DFT results

1. rock salt ZrN, at 7.5 GPa: optB88-vdW V/N 11.8 Å^3/atom [experiment: ZrN (Fm-3m) at ambient pressure: volume = 11.99 Å³/atom (diffraction)]
2. Y2C2HCl (#12): r2SCAN+rVV10 V/N 16.3 Å^3/atom
3. chalcopyrite CdGeAs2: PBE+D3(BJ) V/N 25.5 Å^3/atom
4. HgZnS2 (#160): LDA V/N 21.4 Å^3/atom
5. HfZr3Al2C2 (P3m1): PBE V/N 17.3 Å^3/atom
6. Sm2SiO4Te (#125): PBE V/N 16.2 Å^3/atom [experiment: Sm2SiO4Te (P21/c): volume = 16.62 Å³/atom (diffraction)]
7. AgBI4 (#9): r2SCAN+rVV10 V/N 35.0 Å^3/atom
8. CaBeB (#187): PBE V/N 14.8 Å^3/atom
9. KFeBr4 (#82): r2SCAN+U V/N 35.5 Å^3/atom
10. ScSiB (I41md): PBEsol V/N 12.6 Å^3/atom
11. KLaS2 (#166), +4.5% biaxial strain in the (0001) plane: PBEsol+D3(BJ) V/N 28.0 Å^3/atom [experiment: unstrained KLaS2 (R-3m): volume = 28.79 Å³/atom (300 K, diffraction)]
12. KH3PO4Cl (#143): r²SCAN V/N 13.1 Å^3/atom